First-principles data

an estimate of Ce³⁺'s light (PBEsol ΔSCF and a learned potential's force constants, scaled to measurement) predicts that Ba4Lu3HO7I2 (space group I4mm, no. 107) has an estimated Ce³⁺ 5d→4f emission energy of 2.16 eV.